Calculated properties

With r²SCAN, we obtain for Na$_{2}$TeO$_{3}$ (#4) a theoretical density of 4.17 g cm⁻³ and a crystal binding energy relative to isolated atoms of 3.77 eV atom⁻¹.
With r²SCAN, averaged at 300 K, we obtain for BaLaSbSe (#216) an avg. m$_{h}$* of 0.86 m0.
Calculations on BaMg$_{2}$Sb$_{2}$ (#164) with DFT-LDA yield an elastic modulus C$_{33}$ of 73.60 GPa, an elastic modulus C$_{44}$ of 31.40 GPa, an isotropic Poisson ratio (VRH) of 0.234, a longitudinal sound velocity v$_{l}$ (polycrystalline) of 4.131 km/s, an isotropic aggregate V$_{S}$ of 2.433 km/s and a θ$_{D}$ from the mean sound velocity of 256.6 K.
With r²SCAN, we obtain for Ca$_{3}$Al$_{2}$As$_{4}$ (#15) a V/N of 24 Å³ per atom.
With r²SCAN+rVV10 with independent particles and HSE06's gap, we obtain for TcOF$_{5}$ (#33) a high-frequency dielectric constant ε$_{∞}$ in the independent-particle approximation of 3.86, a ν$_{d}$ of 15.7, a spread in the absorption edge across light polarizations of 0.03 eV and an α at λ = 589 nm of 0.00 per μm.
With GGA-PBEsol, we obtain for Zr$_{2}$Sb (#139) an intrinsic resistivity at 300 K of 47 uOhm cm.
With r²SCAN, we obtain for Rh$_{6}$In$_{2}$Sn$_{3}$B$_{2}$ (#189) a V/N of 16 Å³ per atom.
With r²SCAN+D4, we obtain for GaTeBr3Cl4 (P213) a total magnetic moment per atom of 0.0 μB/atom.
With r²SCAN, we obtain for La2ThGa (Cmcm) a theoretical density of 7.72 g cm⁻³, a crystal binding energy relative to isolated atoms of 4.41 eV atom⁻¹ and a density of states at the Fermi level of 1.18 per eV per atom.
Calculations on delafossite CuScO$_{2}$ (#166) with PET-OMAD-S (machine-learned potential) yield a min. optical phonon freq. at Γ (imag. as negative) of 116.3 cm⁻¹.
With r²SCAN+rVV10, we obtain for anti-PbCl2-type Cs$_{2}$S a theoretical density of 4.23 g cm⁻³, an E$_{hull}$ (compound itself excluded from the hull) of -170 meV per atom and a crystal binding energy relative to isolated atoms of 2.82 eV atom⁻¹. As measured, it has a density of 4.15 g/cm³ (pycnometric) and a cohesive energy of 191 kcal/mol (298 K).
Calculations on CaSnN2 (R-3m) with GLLB-SC yield a reciprocal of the direction-averaged inverse hole effective mass of 0.921 m0.
With DD-r²SCANH with spin-orbit coupling, we obtain for CsNbWO$_{6}$ (#46) a DD-r²SCANH E$_{g}$(min. direct) − E$_{g}$(fundamental) of 0.24 eV.
Calculations on Mn$_{4}$AsCl$_{5}$ (#2) with r²SCAN+U+rVV10 yield a formation enthalpy of -1.2 eV atom⁻¹.
With r²SCAN+rVV10, we obtain for CaCl2 (P42/nmc) a total magnetic moment per atom of 0.0 μB/atom.
With r²SCAN, we obtain for Y$_{3}$HgN (#221) a shear modulus of 71 GPa and a Young's modulus of elasticity of 171 GPa.
Calculations on PbF$_{2}$ (#38) with r²SCAN yield a V/N of 16 Å³ per atom. Experiment gives PbF2 (Fm-3m) a volume of 17.38 Å³/atom (diffraction).
With HSE, we obtain for BaZnOTe (#156) a computed energy gap of 2.8 eV.
With AM05, we obtain for CsCl-type YCu a V/N of 20 Å³ per atom.
With r²SCANh, we obtain for LiMgP$_{7}$ (#198) a computed smallest direct band-gap energy E$_{g}$,dir of 2.20 eV, a theoretical density of 2.15 g cm⁻³ and an E$_{hull}$ (compound itself excluded from the hull) of 67 meV per atom.
Calculations on NaN3 (R-3m) (+2% uniaxial strain along [0001]) with HSE06@PBE yield a computed energy gap of 5.2 eV.
Calculations on the (10-11) surface of PtCu4 (R-3m) (9.1 Å film) with r²SCAN yield a workfunction of 4.8 eV.
With r²SCAN, we obtain for AuCu3-type LaSn$_{3}$ a V/N of 28 Å³ per atom. When it is measured, the volume is 27.34 Å³/atom (diffraction).
With BLYP, we obtain for BN (#216) (biaxially strained by -2% in the (001) plane) a computed energy gap of 4.6 eV. In experiments on unstrained BN (cubic, F-43m), the band gap is 6.4 eV.
With GGA-PBEsol, we obtain for GaAu (P4/nmm) a near-Fermi-level density of states (DOS, window half-width ≈ 0.2 eV) of 0.296 states/eV per atom, a direction-averaged ω$_{p}$ of 6.662 eV, an ab-plane unscreened plasma frequency of 6.667 eV, a Drude plasma frequency for light polarized along c of 6.653 eV, a bulk resistivity × MFP, directional mean of 11.78 10⁻¹⁶ Ω m² and a (ρλ)_ab of 11.71 10⁻¹⁶ Ω m².
With r²SCAN, we obtain for ZrSiSb (#62) a total magnetic moment per atom of 0.0 μB/atom.
With GGA-PBE, we obtain for ArC$_{6}$ (#229) a total magnetic moment per atom of 0.0 μB/atom.
Calculations on MgSO$_{4}$ (#82) with HSE06@PBE yield a computed energy gap of 7.4 eV.
Calculations on CsScCl2F2 (P4/mmm) with r²SCAN+rVV10 yield a theoretical density of 3.30 g cm⁻³, an E$_{hull}$ (compound itself excluded from the hull) of 18 meV per atom and a crystal binding energy relative to isolated atoms of 4.84 eV atom⁻¹.
Calculations on V2IrB2 (P4/mbm) (wavelength: 633, thickness: 10) with PBEsol, from the optical spectrum yield a Drude plasma frequency of 3.54 eV.
Calculations on CsGaSbBr$_{7}$ (#62) with r²SCAN+rVV10 yield a theoretical density of 4.20 g cm⁻³, an E$_{hull}$ (compound itself excluded from the hull) of 9 meV per atom and a crystal binding energy relative to isolated atoms of 2.80 eV atom⁻¹.
With GGA-PBE, we obtain for PbFCl-type BaClF a theoretical density of 4.43 g cm⁻³, an E$_{hull}$ (compound itself excluded from the hull) of -36 meV per atom and a crystal binding energy relative to isolated atoms of 4.79 eV atom⁻¹. Experimentally, it has a density of 4.51 g/cm³ (tetragonal, 291 K).